Crystal; Space group; System; observed; Theory; Remark; Result
Y2Pd2In; Immm; -; -; DFT (r2SCAN); -; "shortest Pd–Pd bond length 2.66 Å; minimum Pd–In interatomic distance 2.78 Å; minimum Y–Pd interatomic distance 2.92 Å"
silicon (Si); -; B_Si defect; Si (Fd-3m): defect level above the valence band = 0.045 eV (for B, acceptor, -/0), defect level above the valence band = 0.045 eV (for B, shallow acceptor); r2SCAN with HSE06 band edges; -; "transition level ε(0/−1) measured from the VBM 0.05 eV; transition level ε(0/−1) measured down from the CBM 1.09 eV"
fergusonite lanthanum niobate; C2/c; -; band gap = 4.35 eV (monoclinic fergusonite, powder, UV-vis diffuse reflectance); GW (G0W0 from r2SCAN); -; calculated band gap 5.84 eV
Ag9Li; P4/mmm; -; -; PET-OMat-S (machine-learned potential); -; "isotropic shear modulus μ (Hill approximation) 20.63 GPa; E_Hill 56.43 GPa; elastic stiffness constant C11 107.4 GPa; elastic stiffness constant C12 49.83 GPa; elastic stiffness constant C13 65.59 GPa; elastic stiffness constant C33 72.98 GPa"
ScGa3N4; Cm; Va_Ga defect, Wyck. 2a, frac. coords. 0.5 0 0.49; -; hybrid DFT (HSE06); further charges may be stable; "zero-phonon energy for hole capture at a centre of charge -2 1.73 eV; Franck–Condon relaxation energy on hole trapping by the -2 charge state 0.53 eV; average phonon energy for hole capture in charge state -2 61 meV; lower-bound estimate of the Huang–Rhys parameter S for hole trapping in charge state -2 8.7; crossing-point barrier for nonradiative multiphonon hole capture by the center in charge state -2 0.68 eV; PL peak position for radiative hole capture by the -2 charge state 1.20 eV"
La8GaSb5; I-4; -; -; r2SCAN+rVV10; -; net magnetization 0.00 Bohr magnetons per atom
LiMnVO4; Cmcm; -; -; r2SCAN+U; -; calculated direct band gap 2.58 eV
orthorhombic lanthanum titanium trioxide(1 0 0) surface; -; 2 O termination above La; -; DFT (r2SCAN); -; local moment on the titanium atoms nearest the surface 0.40 μB
Nb2S3; P2_1/m; -; -; hybrid DFT (HSE06); -; calculated band gap 0.00 eV
hcp hafnium; P6_3/mmc; -; bulk modulus = 109 GPa; revPBE+D3; -; compression modulus 112 GPa
BaVF5; C2/c; -; -; r2SCAN+U; -; "Bader volume averaged over Ba sites 25.2 Å^3; Bader volume averaged over V sites 8.0 Å^3; Bader volume averaged over F sites 16.8 Å^3"
AlGaS2Te; Imm2; superlattice, 1/1 stacking; -; DFT (PBEsol); -; "transverse wave speed cT in a polycrystalline solid 2.285 km s⁻¹; θD^el 257.2 K"
β-calcium borohydride; P4_2/m; -; -; r2SCAN shifted to the HSE06 gap; -; "direct absorption onset at α = 1 μm⁻¹ 6.83 eV; calculated onset energy in excess of the band gap Eg 0.26 eV; direct absorption onset at α = 10 μm⁻¹ 7.13 eV; direct absorption coefficient at 589 nm 0.00 per μm; η_max of an ideal 0.5 μm thick solar cell (direct transitions only) 0.0 %"
Cu3(SeO3)2Cl2; P-1; -; -; DFT (r2SCAN); -; "minimum Se–O interatomic distance 1.70 Å; minimum Cu–O interatomic distance 1.91 Å; minimum Cu–Cl interatomic distance 2.21 Å"
Pd2Te3Se; C2/m; -; -; hybrid DFT (HSE06); -; bandgap calculated with spin–orbit coupling (SOC) 0.00 eV
LiAgSc2Se4; P2/m; -; -; r2SCAN shifted to the HSE06 gap; -; "long-wavelength refractive index 2.75; high-frequency dielectric constant 7.54; n at 589 nm 3.07; static electronic birefringence 0.147; Δn(589 nm) 0.274; direct absorption onset at α = 1 μm⁻¹ 2.57 eV"